Calculated properties

ordered ZnSe0.75S0.25 (#215) by GW (G₀W₀@r²SCAN) -> calculated Eg^dir 2.89 eV, VBM quasiparticle weight Z 0.78, Z_CBM 0.81, calculated Eg^SOC 2.79 eV, calculated direct gap Eg,dir with spin-orbit coupling included 2.79 eV
Li2SrCr2Se5 (C2/m) by r²SCAN -> E_f -1.28 eV/atom
K3Li2F7 (#10) by r²SCAN -> partial DOS of F 2p states at EF per eV and F atom 0.66
a-Al2O3-La2O3-SrO (molar ratio 59.1:22.7:18.2) by r²SCAN+rVV10 (remark: a learned potential made the glass; this method failed its lab check; its conductivities tend to be low) -> AF thermal conductivity at 300 K 0.845 W/mK, coefficient of thermal diffusivity at 300 K 0.391 mm²/s
Na3SbO3 (I-43m), Ce on Na's site by r²SCAN with HSE06 band edges -> (0/−) level relative to the valence band maximum 3.03 eV, (0/−) level's depth below the conduction band minimum 1.06 eV, (−/2−) level relative to the valence band maximum 3.90 eV
CaMgAg4 (P6/mmm) by r²SCAN -> interband imaginary permittivity ε″ at 3 eV 1.6, interband imaginary permittivity ε″ at 5 eV 3.4
ordered FeSe0.5S0.5 (#99) by r²SCAN+rVV10 -> second-order elastic constant C11 80.7 GPa, second-order elastic constant C12 36.1 GPa, second-order elastic constant C13 15.0 GPa, second-order elastic constant C33 28.9 GPa, second-order elastic constant C44 13.6 GPa, second-order elastic constant C66 49.9 GPa
C9H5O5Re (#2) by r²SCAN+rVV10 -> electron band mass 6.90 mₑ
Ag2SiTeS4 (#1) by r²SCAN+rVV10 -> second-order elastic constant C44 17.5 GPa, second-order elastic constant C55 22.3 GPa, second-order elastic constant C66 17.0 GPa, second-order elastic constant C14 1.7 GPa, second-order elastic constant C15 -11.7 GPa, second-order elastic constant C16 -9.7 GPa
MgHN (#40) by r²SCAN+rVV10 -> cell volume per atom 9.5 Å³/atom [expt.: MgHN (P6/m): volume 11.87 Å³/atom (300 K, diffraction)]
Lu4FeCo3C4 (#115), double counting: fixed, bands: r2scan, kelvin: 600 by r²SCAN+DMFT at 600 K with a fixed double counting, paramagnetic -> DMFT gap in the paramagnetic phase 0.0 eV, largest PM-state long-lived site magnetic moment along one axis calculated with DMFT 0.72 Bohr magnetons, largest DMFT instantaneous on-site magnetic moment (z component) 1.85 Bohr magnetons
AcHgO6I (#149), (0001)-plane biaxial strain: +3% by PBEsol -> static dielectric constant κ 18.9
magnesium scandium selenide spinel by r²SCAN -> per-axis rms displacement of Mg atoms from equilibrium at 0 K 0.059 Å, per-axis rms displacement of Sc atoms from equilibrium at 0 K 0.049 Å, per-axis rms displacement of Se atoms from equilibrium at 0 K 0.043 Å
HfNiP (#62) by r²SCAN -> DOS at EF 0.44 per eV per atom
Sc12Cu5Sn (#71) by r²SCAN -> DOS at EF 0.62 per eV per atom
Ba2Ir2Zn (Immm) by r²SCAN+D3(BJ)-ATM -> calculated energy gap 0.00 eV
a-SiO2-GeO2-Al2O3 (molar ratio 59.7:29.8:10.5) by r²SCAN+rVV10 (remark: a learned potential made the glass; the cells have voids; this method failed its lab check; its conductivities tend to be low) -> AF thermal conductivity at 300 K 0.769 W/mK, coefficient of thermal diffusivity at 300 K 0.438 mm²/s
MgAs2 (#98), (110) facet by r²SCAN+rVV10 -> surface formation energy 0.74 J/m^2
Sc3In7 (#12) by r²SCAN -> first-neighbor distance r(Sc–In) 3.06 Å, shortest In–In distance 3.08 Å
antimony sulfate (Sb2(SO4)3) (#14), fluorine-on-oxygen substitution (F_{O}), 4e site at (0.09, 0.55, 0.24), most favorable growth conditions for the defect by r²SCAN with HSE06 band edges -> energy of formation for net charge +1 with the electron chemical potential at the VBM -1.82 eV, energy of formation for net charge -1 with the electron chemical potential at the VBM 3.51 eV
ThSe(100) [Fm-3m]/ScF3(100) [Pm-3m] interface by r²SCAN+rVV10 -> shortest nearest-neighbor distance across the interface 2.32 Å, interface dipole -1.35 eV
C10H9Cl2NO3 (#2) by r²SCAN+rVV10 shifted to the HSE06 gap -> n(589 nm) at 15° from the a axis 1.62, index of refraction at 589 nm along a principal axis tilted 26° from b 1.95, refractive index at 16° from [001] at a wavelength of 589 nm 1.99
amorphous Mo49W20Hf18Al13 alloy by r²SCAN (remark: a learned potential made the glass) -> density ρ 11.642 g/cm3, average atomic coordination 12.72, mean bond length 2.916 Å, ΔEf 0.138 eV/atom
Sc2FeRu3C2P2 (#8), (100)-plane biaxial strain: -0.8% by PET-MAD-S 1.6 (machine-learned potential) -> cell volume per atom 13.1 Å³/atom